When Mg3SiPN5 in Pna21 is calculated with r2SCAN+rVV10, the calculated energy band gap is 4.36 eV. When wurtzite LiF in P63mc is calculated with DFT-HSE06, the calculated energy band gap is 9.95 eV. Experimentally, LiF (Fm-3m) has a band gap of 13.7 eV (single crystal, optical absorption). We ran QSGW on HfGeTe4 in Cmc2_1 and found that its calculated energy band gap is 1.01 eV. When it is measured, the band gap is 0.6 eV (UV-vis-NIR absorption). We ran DD-PBE0 on Al4Te4BrClI2 in P1 and found that its calculated energy band gap is 3.25 eV.